* LaNiPdAs₂ (space group P4/nmm, #129): DFT (r2SCAN) incompressibility 121 GPa
* TlSe-type thallium indium telluride: DFT (LDA) incompressibility 32 GPa; vs observed: bulk modulus = 19.4 GPa (tetragonal TlSe-type (B37), powder, high-pressure synchrotron XRD)